DFT results

Crystal	Space group	Case	Theory	Remark	Result	experiment
Mg2HfO4	C2/m	-	WC	-	V/N 12.8 Å3/atom	-
BiAsTa2O8	P-1, #2	-	DFT-HSE06	-	calculated energy gap 4.01 eV	-
HfZrSn2Se8	P-3m1, #164	I at the Se position (I_Se) (site 2 of 4), 1-in-24 replacement	B1WC	-	calculated energy gap between occupied and unoccupied states 0.000 eV	-
Sr4Sn2Se9	Pbam, #55	-	r2SCAN+rVV10 shifted to the HSE06 gap	-	calculated absorption threshold measured from the band-gap energy 0.29 eV; photon energy hν at the 10 per micron onset of direct absorption 2.33 eV; linear absorption coefficient (direct transitions, 589 nm) 5.6 per μm; ideal solar cell efficiency for a 0.5 μm thick absorber with direct absorption only 23.8 %	-
Ta5VSb2	P-4m2	-	DFT-r2SCAN	-	ħω_p (intraband, unscreened) 2.37 eV; lowest bulk plasmon energy 20.64 eV; solar absorptance at zero transmittance 42 %; visible light transmittance of a 10 nm film 16 %; width of the hyperbolic frequency range 0.00 eV; mean ε2 over 800–2500 nm (interband only, no Drude term) 43	-
SrZr4(PO4)6	R-3, #148	-	DFT-r2SCAN	-	conduction-band effective mass 14.00 mₑ	-
Ag2HfI6	R-3, #148	keeping the Na2HfI6 lattice	rVV10	-	lowest q = 0 optical phonon frequency ν_opt (minus sign if imaginary) 13.20 cm-1	-
Ba2PbF6	Immm	+1.6% biaxial strain in the (010) plane	DFT-HSE06	-	lowest q = 0 optical phonon frequency ν_opt (minus sign if imaginary) -53.60 cm-1	-
MoB-type WB	-	-	DFT-r2SCAN	-	V/N 10.3 Å3/atom	volume 10.27 Å³/atom (diffraction)
ScTaFe2	P4/mmm, #123	-	DFT-r2SCAN	-	plasma energy ħω_p 2.73 eV; square root of the mean-square Fermi velocity 3.62 ×10⁵ m/s; λ × ρ_0 27.1 ×10⁻¹⁶ Ω m²; ħω_p,min 2.62 eV; largest principal plasma frequency 2.94 eV; ρλ product along the best axis 24.1 ×10⁻¹⁶ Ω m²	-
TlAgTe2	I-4m2, #119	-	DFT-PBE	-	formation energy from the elements -0.03 eV per atom	formation enthalpy -62.1 kJ/mol (298 K, EMF)
Ag2AuNpO6	C2/m, #12	-	DFT-r2SCAN	-	V/N 14.0 Å3/atom	-
Nb5Te4	I4/m, #87	(1 0 0) surface	DFT-PBEsol	-	workfunction 4.05 eV	-
Ag2TeS	C2, #5	-	DFT-r2SCAN	-	formation energy from the elements -0.04 eV per atom	-
Zr3Pd2Si4	C2/m	-	DFT-r2SCAN	-	G 67.0 GPa; E-modulus 176 GPa; Poisson ratio 0.32; ρ 6.64 g/cm³; bulk modulus 158 GPa; universal anisotropic index 0.95	-
calcite-type VBO3	R-3c, #167	start: r²SCAN	G0W0@r2SCAN	-	spin splitting of the conduction band edge (r2SCAN+G0W0) 1.33 eV; quasiparticle spin splitting of the VB edge in r²SCAN-based G_0W_0 2.98 eV	-
In5S5Cl	P21/m, #11	-	DFT-r2SCAN	-	energy above the convex hull 7 meV atom⁻¹; cohesion energy 3.35 eV per atom; ρ 4.76 g/cm³	-
MoNi4Pd	F-43m, #216	-	DFT-r2SCAN	-	site-projected magnetic moment of Ni 0.31 μ_B	-
Eu(H2PO4)2	P1, #1	-	r2SCAN+rVV10 shifted to the HSE06 gap	-	photon energy hν at the 1 per micron onset of direct absorption 4.36 eV; calculated absorption threshold measured from the band-gap energy 1.26 eV; photon energy hν at the 10 per micron onset of direct absorption 10.23 eV; linear absorption coefficient (direct transitions, 589 nm) 0.00 per μm; ideal solar cell efficiency for a 0.5 μm thick absorber with direct absorption only 0.4 %	-
LaLu2TaO7	Cmcm	+1.5% biaxial strain in the (001) plane, other dimensions held	mBJ	-	calculated energy gap 4.57 eV	-
NiInS2	Cc	-	DFT-r2SCAN	-	B_0 70 GPa	-
LaRhAg	Cmcm	-	DFT-r2SCAN	-	5d-projected electron count per La site in the occupied bands 2.2; occupied La 5d band center relative to the Fermi level -2.31 eV; 4f-projected electron count per La site in the occupied bands 0.2; occupied La 4f band center relative to the Fermi level -1.83 eV; 4d-projected electron count per Rh site in the occupied bands 8.4; occupied Rh 4d band center relative to the Fermi level -2.19 eV	-
GaCl3	C2/m, #12	-	r2SCAN+rVV10	-	unit-cell parameter a 11.947 Å; lattice parameter b 6.742 Å; length of lattice vector c 6.959 Å; β 125.78 °	-
Tl4Y3BiS8	R-3m, #166	-	r2SCAN+rVV10	-	mean Bader effective charge Q_B of Tl 0.61 e; mean Bader effective charge Q_B of Y 2.02 e; mean Bader effective charge Q_B of Bi 1.37 e; mean Bader effective charge Q_B of S -1.24 e	-
BaCdSbF	P4/nmm, #129	(1 0 1) surface, outermost layer Ba, subsurface CdF	r2SCAN+rVV10	-	vertical relaxation of surface barium (negative towards the centre of the slab) -0.31 Å	-
W2FeRh9	P4/mmm, #123	-	DFT-r2SCAN	-	DOS at the Fermi level 0.56 per eV per atom	-
Fe(NO3)3·5H2O	P-1, #2	-	r2SCAN+U+rVV10	-	V/N 8.9 Å3/atom	volume 9.26 Å³/atom (100 K, diffraction)
SO3	P21/c, #14	electron transport	HSE06+SOC	-	peak thermoelectric power factor per relaxation time at 300 K 3.5 ×10¹⁰ W/(m K² s); peak thermoelectric power factor per relaxation time at 600 K 9.6 ×10¹⁰ W/(m K² s); peak thermoelectric power factor per relaxation time at 900 K 16 ×10¹⁰ W/(m K² s)	-
Ni3In	P63/mmc	Cd substituting for In, 1 in 6	DFT-HSE06	doubtful	M_tot per cell 12.37 μ_B	-
WSeF2	P4212, #90	non-spin-polarized	r2SCAN+U+rVV10	-	V/N 19.4 Å3/atom	-
NiIrO4	I41md, #109	-	DFT-r2SCAN	-	average spin moment per Ni atom including induced moments 1.08 μ_B	-
Ga4As3N	P-43m, #215	mobile holes (h⁺)	HSE06+SOC	-	peak thermoelectric power factor per relaxation time at 300 K 15 ×10¹⁰ W/(m K² s); peak thermoelectric power factor per relaxation time at 600 K 57 ×10¹⁰ W/(m K² s); peak thermoelectric power factor per relaxation time at 900 K 100 ×10¹⁰ W/(m K² s)	-